We ran HSE06 on GeSe (germanium selenide) (P6$_{3}$mc) and found that its theoretical direct band gap is 1.647 eV. Experiment gives GeSe (orthorhombic layered, Pnma) a smallest direct gap of 1.21 eV (300 K, photoreflectance).
We ran HSE06 + spin-orbit coupling on mobile holes (h⁺) in CuAgBa$_{2}$S$_{2}$F$_{2}$ (P$\bar{4}$m2) and found that its S (600 K, doping 1e+18 cm⁻³) is 692 μV/K, its S (600 K, doping 1e+19 cm⁻³) is 493 μV/K, its S (600 K, doping 1e+20 cm⁻³) is 295 μV/K and its S (600 K, doping 1e+21 cm⁻³) is 102 μV/K.
When Y3Ir2Si4 (C2/m) is calculated with r2SCAN, the ε$_{2}$ at 0.5 eV excluding the intraband (Drude) term is 62, the ε$_{2}$ at 0.75 eV excluding the intraband (Drude) term is 30, the ε$_{2}$ at 1 eV excluding the intraband (Drude) term is 26, the ε$_{2}$ at 1.25 eV excluding the intraband (Drude) term is 25, the ε$_{2}$ at 1.5 eV excluding the intraband (Drude) term is 20 and the ε$_{2}$ at 2 eV excluding the intraband (Drude) term is 16.
We ran r2SCAN on the (21$\bar{3}$) Bi$_{6}$PbO$_{12}$ surface (P1) and found that its surface energy γ is 0.49 J m-2.